[r2SCAN meta-GGA] La12SnGe5 (No. 71): net magnetic moment = 0.00 μB/atom
[r²SCAN+rVV10] C5H3ClCuN2O2 (No. 57): energy above hull = 200 meV/atom, cohesive energy = 5.09 eV/atom, density = 2.33 g/cm³
[r²SCAN + SOC] fresnoite-type barium titanium germanate (No. 100), mobile holes (h⁺): Seebeck coefficient at 600 K (doping 1e+18 per cm³) = 804 μV/K, Seebeck coefficient at 600 K (doping 1e+19 per cm³) = 605 μV/K, Seebeck coefficient at 600 K (doping 1e+20 per cm³) = 406 μV/K, Seebeck coefficient at 600 K (doping 1e+21 per cm³) = 204 μV/K
[HSE06 + SOC] indium trichloride (InCl3) (No. 12), n-type conduction: highest power factor over relaxation time (300 K) = 4.4 ×10¹⁰ W/(m K² s), highest power factor over relaxation time (600 K) = 11 ×10¹⁰ W/(m K² s), highest power factor over relaxation time (900 K) = 17 ×10¹⁰ W/(m K² s)
[r²SCAN+rVV10] Cs2Hg3Se4 (No. 72): isochoric specific heat at 298 K = 0.185 J/(g K)
[r²SCAN+rVV10] film of fcc Pt(111) on orthorhombic Pt3Ge2(001): work of separation = 2.92 J/m², shortest distance across = 2.35 Å, contact potential = 0.95 eV
[r2SCAN meta-GGA] Mg2Rh4InGe (P4/mmm): formation energy = -0.65 eV/atom
[r²SCAN+U] ScCrTeO6 (No. 163): quadrupole coupling size (Cr) = 2.84 MHz, highest NQR line (Cr) = 1.42 MHz, field gradient Vzz (Te) = 3.10 ×10²¹ V/m², field gradient's asymmetry (Te) = 0.03, field gradient Vzz (O) = 9.95 ×10²¹ V/m², field gradient's asymmetry (O) = 0.89
[rev-vdW-DF2] 3R-tungsten disulphide (No. 160), +1.2% [1-100] uniaxial strain: lowest optical phonon at the zone centre (negative if imaginary) = 288.7 cm⁻¹, mean lattice thermal conductivity at 300 K = 114.9 W/(m K), lattice thermal conductivity across the c axis at 300 K = 170.8 W/(m K), mean lattice thermal conductivity at 300 K with a single isotope of each element = 155.2 W/(m K); vs measured: unstrained WS2 (P63/mmc): thermal conductivity 53 W/(m K) (bilayer), thermal conductivity 124 W/(m K) (in the basal plane, 295 K)
[r2SCAN meta-GGA] chromium heminitride (Cr2N) (No. 162): resistivity times mean free path along worst axis = 26.4 ×10⁻¹⁶ Ω m²
[r2SCAN meta-GGA] Mg4IrCu (No. 97), external pressure of 2.5 GPa: lattice constant a = 6.265 Å, lattice constant c = 5.320 Å, density = 5.613 g/cm³, mean distance to the nearest neighbour = 2.665 Å, shortest distance from Mg to its first shell of neighbours = 2.668 Å, longest distance from Mg to its first shell of neighbours = 3.448 Å
[PET-OMat-S (machine-learned potential)] TiCoIrCu (No. 93) (remark: without LO-TO splitting): highest zone-center phonon frequency = 338 cm-1
[vdW-DF] Sr2VNbO6 (No. 12), nonmagnetic calculation: calculated band gap = 0.00 eV
[r²SCAN+rVV10] monolayer PdSe2 on a NiAl(110) electrode (remark: the sheet didn't stay whole): unrelaxed work of separation = 2.213 J/m², spacing = 2.173 Å, work function of the contact = 4.864 eV, change of vacuum level on adding the sheet = 0.338 eV
[r2SCAN meta-GGA] LaYMn2Si4 (Pm): field gradient Vzz (La) = 4.37 ×10²¹ V/m², field gradient's asymmetry (La) = 0.97, quadrupole coupling size (La) = 21.8 MHz, highest NQR line (La) = 4.19 MHz, field gradient Vzz (Y) = 2.44 ×10²¹ V/m², field gradient's asymmetry (Y) = 0.28
[r2SCAN meta-GGA] CaLaSi2 (Pmc21): resistivity times mean free path along worst axis = 51.5 ×10⁻¹⁶ Ω m², spin polarisation of current = 28 %
[DFT (PBEsol)] HfTaW4C4 (No. 10): mean distance from Hf to its 6 nearest neighbours = 2.248 Å, mean distance from Ta to its 6 nearest neighbours = 2.222 Å
[r2SCAN meta-GGA] Bi6SeO12 (R-3), (21-34) surface, ending in 2 O over 3 O, from the bulk band edges: surface electron affinity = 3.40 eV
[r2SCAN meta-GGA] CaLa3Ga2 (No. 26): nearest neighbours (La–Ga) = 3.08 Å, nearest neighbours (Ca–Ga) = 3.27 Å
[r2SCAN meta-GGA] Rb2C2O4 (Pbam): gap slope with pressure = -29.7 meV/GPa, calculated gap slope with log volume = 0.93 eV, calculated least direct gap slope with log volume = 0.93 eV, hydrostatic bulk modulus = 31.4 GPa
[r²SCAN+rVV10] K2CaCdSb2 (No. 115): calculated least direct gap with spin-orbit coupling = 0.98 eV
[r²SCAN+rVV10 with HSE06 band edges] anti-Ruddlesden-Popper Ca4P2O(001)/cubic SrO(100) stack: valence offset (film less substrate) = 2.37 eV, conduction offset (film less substrate) = -0.369 eV
[r²SCAN+rVV10 shifted to the HSE06 gap] CuAlCl5 (No. 15): refractive index at long wavelengths = 1.91, electronic permittivity = 3.66, refractive index at 589 nm = 2.12, birefringence at long wavelengths = 0.312, birefringence at 589 nm = 0.572, onset of direct absorption at 1 per μm = 2.53 eV
[DFT (PBEsol)] VCo6Ge (P4/mmm), -1.5% biaxial strain in the (001) plane, other dimensions held: density of states within about 0.2 eV of the Fermi level = 1.210 states/eV per atom, spin polarisation near the Fermi level = -40.94 %, largest spin moment on one atom = 1.400 μB, energy relative to the unstrained cell = 7.935 meV/atom, mean in-plane stress, positive in tension = -8.166 GPa
[r²SCAN+U] NaCoH2BP2O9 (No. 14): formation energy = -2.17 eV/atom
[r²SCAN with HSE06 band edges] ZnZrNb2O8 (No. 3), point defect Nd_Zn (remark: further charges may be stable): emission width at 300 K (hole capture at charge 0) = 0.63 eV
[HSE06 hybrid DFT] cubic CdS(110)/tetragonal InGaAs2(100) [zincblende (110)] stack, lattice match 3 (remark: this method missed its lab check): valence offset (film less substrate) = -1.55 eV, conduction offset (film less substrate) = -0.03 eV
[r²SCAN+rVV10] RbErZnSe3 (No. 63): bulk modulus = 31 GPa
[r²SCAN+rVV10] PtBrCl3 (No. 9): hole mass (at 9° from c) = 2.3 m_e, hole mass (along b) = 4.1 m_e, hole mass (at 9° from the normal to the bc plane) = 8.6 m_e
[r2SCAN meta-GGA] CdZn(CO3)2 (No. 148): volume = 10.4 Å³/atom
[HSE06 hybrid DFT] MoTi (Pm-3m): formation energy = 0.07 eV/atom
[r2SCAN meta-GGA] zircon-type NbBO4, (110) facet, terminated by 2 O over NbB: filled surface states above valence top = 0.10 eV, tensile surface stress averaged over directions = 3.5 N/m